r2SCAN meta-GGA gives cubic TiCrFeAl (space group No. 216) an average volume per atom of 13.3 Å3/atom.
r2SCAN+U gives Na3Cd2FeO6 (space group C2/m) an average volume per atom of 11.9 Å3/atom.
In the lab, Na5ReO6 (C2/m) shows a volume of 10.83 Å³/atom (diffraction). r2SCAN meta-GGA gives monoclinic Na$_{5}$ReO$_{6}$ (space group No. 12) an average volume per atom of 11.8 Å3/atom.
HSE06+D3 predicts that monoclinic HfSe$_{2}$S (space group No. 11) has an average volume per atom of 21.1 Å3/atom.
DFT (PBEsol) gives V3Cr3Ge2 (space group R32) an average volume per atom of 12.3 Å3/atom.
r2SCAN+rVV10 predicts that BeTe (space group Pnnm) has an average volume per atom of 23.4 Å3/atom.
rev-vdW-DF2 predicts that rhombohedral Ti$_{2}$Pt$_{2}$GeSn (space group No. 160) has an average volume per atom of 19.1 Å3/atom.
r2SCAN meta-GGA predicts that rhombohedral Nb$_{3}$TaC$_{3}$ (space group No. 160) has an average volume per atom of 12.5 Å3/atom.